Computed values

Crystal & Symmetry & Case & experiment & Method & Atomic volume [Å^3/atom] \\
\hline
Zr6AgAl & I4/mmm & - & - & r2SCAN & 21.8 \\
BaSrGe & F-43m & - & - & r2SCAN & 40.5 \\
BaSrTe2O8 & R-3 & - & - & PBEsol & 16.7 \\
TaFe2B & Cmcm & - & - & r2SCAN & 11.1 \\
TiV$_{3}$Mo$_{2}$C$_{3}$ & No. 156 & - & - & optPBE-vdW & 11.9 \\
Eu$_{2}$SiN$_{3}$ & No. 64 & - & volume = 13.94 Å³/atom (200 K, diffraction) & r2SCAN & 13.9 \\
TaIr$_{3}$ & No. 194 & - & TaIr3 (Pm-3m): volume = 14.70 Å³/atom (diffraction) & optB88-vdW & 15.2 \\
In$_{2}$Al$_{2}$N$_{3}$As & No. 156 & - & - & MACE-MPA-0 (machine-learned potential) & 16.0 \\
TaMnP & No. 11 & - & - & r2SCAN & 13.2 \\
Mg$_{2}$AuInSe$_{4}$ & No. 8 & - & - & r2SCAN & 27.0 \\
Ti2NbP2 & P4/mbm & - & - & r2SCAN & 14.7 \\
Be$_{3}$MgSeTe$_{3}$ & No. 160 & -1.6% uniaxial strain along [0001] & - & PET-OMat-S (machine-learned potential) & 23.7 \\